[PET-OMAD-S (machine-learned potential)] Ag (elemental silver): α_V/3 (300 K) = 17.02 ppm/K, mode-averaged Grüneisen parameter at T = 300 K = 2.369, C_p at 300 K = 25.12 J/(mol K), entropy (298.15 K) = 40.74 J/(mol K); vs lab value: linear thermal expansion coefficient 18.9 10⁻⁶/K (298 K, CRC Handbook value), Grüneisen parameter 2.4 (fcc, 298 K, from expansion, compressibility and heat capacity), heat capacity 25.3 J/(mol K) (bulk), standard entropy 42.55 J/(mol K) (native silver, 298 K)
[PBEsol] WP (tungsten monophosphide) (#187): α_V/3 (300 K) = 5.019 ppm/K, α_⊥c(300 K) = 5.001 ppm/K, c-axis coefficient of thermal expansion (CTE) at 300 K = 5.055 ppm/K, mode-averaged Grüneisen parameter at T = 300 K = 1.529, C_p at 300 K = 43.42 J/(mol K), entropy (298.15 K) = 47.80 J/(mol K)
[PBEsol] IrRhAl2 (P4/mmm): α_V/3 (300 K) = 8.192 ppm/K, mode-averaged Grüneisen parameter at T = 300 K = 2.007, C_p at 300 K = 91.00 J/(mol K), entropy (298.15 K) = 104.56 J/(mol K)
[LDA] KI (Fm-3m): α_V/3 (300 K) = 33.27 ppm/K, mode-averaged Grüneisen parameter at T = 300 K = 1.565, C_p at 300 K = 51.40 J/(mol K), entropy (298.15 K) = 101.74 J/(mol K); vs lab value: linear thermal expansion coefficient 42.7 10⁻⁶/K, Grüneisen parameter 1.47 (NaCl structure, high-temperature limit), heat capacity 52.8 J/(mol K) (300 K), standard entropy 106.3 J/(mol K) (298.15 K, evaluated compilation)
[PBEsol] β-nickel monoaluminide (NiAl), at 7.5 GPa: α_V/3 (300 K) = 9.634 ppm/K, mode-averaged Grüneisen parameter at T = 300 K = 1.826, C_p at 300 K = 44.90 J/(mol K), entropy (298.15 K) = 48.12 J/(mol K); vs lab value: NiAl (B2 (CsCl type), Pm-3m) at ambient pressure: linear thermal expansion coefficient 15.1 10⁻⁶/K; NiAl (CsCl type, Pm-3m) at ambient pressure: standard entropy 12.93 cal/(mol K) (298 K); NiAl (Pm-3m) at ambient pressure: heat capacity 45.9 J/(mol K) (300 K)
[PBEsol] NaCl-type calcium monotelluride (CaTe): α_V/3 (300 K) = 15.57 ppm/K, mode-averaged Grüneisen parameter at T = 300 K = 1.478, C_p at 300 K = 49.22 J/(mol K), entropy (298.15 K) = 80.74 J/(mol K); vs lab value: standard entropy 80.8 J/(mol K) (298 K)
[PET-OMAD-S (machine-learned potential)] InSb (indium(III) antimonide): α_V/3 (300 K) = 0.135 ppm/K, mode-averaged Grüneisen parameter at T = 300 K = 0.016, C_p at 300 K = 48.34 J/(mol K), entropy (298.15 K) = 87.68 J/(mol K); vs lab value: linear thermal expansion coefficient 5 10⁻⁶/K (293 K, provisional recommended value), Grüneisen parameter 0.8, heat capacity 48.8 J/(mol K) (zincblende, single crystal, 298 K), standard entropy 86.2 J/(mol K) (298.15 K, evaluated compilation)
[PBEsol] CsCl-type YCu: α_V/3 (300 K) = 12.91 ppm/K, mode-averaged Grüneisen parameter at T = 300 K = 1.466, C_p at 300 K = 50.36 J/(mol K), entropy (298.15 K) = 86.08 J/(mol K)
[PET-OMAD-S (machine-learned potential)] Zr4CN3 (#221): α_V/3 (300 K) = 6.400 ppm/K, mode-averaged Grüneisen parameter at T = 300 K = 1.661, C_p at 300 K = 156.40 J/(mol K), entropy (298.15 K) = 145.76 J/(mol K)
[PET-OMAD-S (machine-learned potential)] KMgP (#129): α_V/3 (300 K) = 22.35 ppm/K, mode-averaged Grüneisen parameter at T = 300 K = 1.285, C_p at 300 K = 71.10 J/(mol K), entropy (298.15 K) = 94.17 J/(mol K)
[PBEsol] ordered Mg2Sn0.75Si0.25 (#221): α_V/3 (300 K) = 15.76 ppm/K, mode-averaged Grüneisen parameter at T = 300 K = 1.402, C_p at 300 K = 71.37 J/(mol K), entropy (298.15 K) = 96.75 J/(mol K)
[PBEsol] CdTe (cadmium(II) telluride): α_V/3 (300 K) = 5.087 ppm/K, mode-averaged Grüneisen parameter at T = 300 K = 0.542, C_p at 300 K = 48.80 J/(mol K), entropy (298.15 K) = 94.82 J/(mol K); vs lab value: linear thermal expansion coefficient 4.9 10⁻⁶/K (300 K), Grüneisen parameter -0.85 (limit T to 0 K, from thermal data), heat capacity 49.2 J/(mol K) (cubic, 300 K), standard entropy 100 J/(mol K) (single crystal, 298 K)